DFT results

| crystal | space group | case | theory | atomic volume [Å3/atom] | experimental value |
|---|---|---|---|---|---|
| rock-salt RbH | Fm-3m | - | r²SCAN+rVV10 | 26.3 | volume 27.35 Å³/atom (298 K, diffraction) |
| SiC | P3m1, no. 156 | - | PET-MAD-S 1.6 (machine-learned potential) | 10.4 | SiC (R3m): volume 10.36 Å³/atom (diffraction) |
| Na₅Au(CO₃)₃ | P1̄, no. 2 | - | r²SCAN | 13.0 | - |
| marcasite-type FeSe₂ | - | -2% uniaxial strain along [001] | PET-OMat-S (machine-learned potential) | 16.4 | unstrained FeSe2 (Pnnm): volume 16.61 Å³/atom (diffraction) |
| MgCd₃B₄O₁₀ | P1, no. 1 | - | r²SCAN | 10.7 | - |
| Ni₂AlSbO₆ | R3, no. 146 | - | r²SCAN+U | 10.0 | - |
| AlInGa2Sb4 | Pm | 1 + 1 superlattice | PET-OMat-S (machine-learned potential) | 31.7 | - |
| BAl₂P₂As | I4̄m2, no. 119 | - | PET-OMAD-S (machine-learned potential) | 17.9 | - |
| CaAuSb | F4̄3m, no. 216 | - | GGA-PBEsol | 25.1 | CaAuSb (P63/mmc): volume 23.85 Å³/atom (diffraction) |
| Cs₂CeF₆ | Fm3̄m, no. 225 | - | GGA-PBEsol | 23.0 | - |
| NaInBi₂ | P4/mmm, no. 123 | - | r²SCAN | 28.9 | - |
| greenockite (CdS) | - | - | PET-OMat-S (machine-learned potential) | 26.2 | volume 25.12 Å³/atom (diffraction) |
| B₃N₂As | I4̄m2, no. 119 | - | PET-MAD-S 1.6+D3(BJ) (machine-learned potential) | 8.0 | - |
| MnWO₄ | F4̄3m, no. 216 | - | HSE | 27.7 | MnWO4 (P2/c): volume 11.58 Å³/atom (diffraction) |
| Al₆PbSi₄ | R3̄c, no. 167 | - | r²SCAN | 18.3 | - |
| antifluorite Rb₂Se | Fm3̄m, no. 225 | - | r²SCAN+rVV10 | 42.3 | volume 42.97 Å³/atom (diffraction) |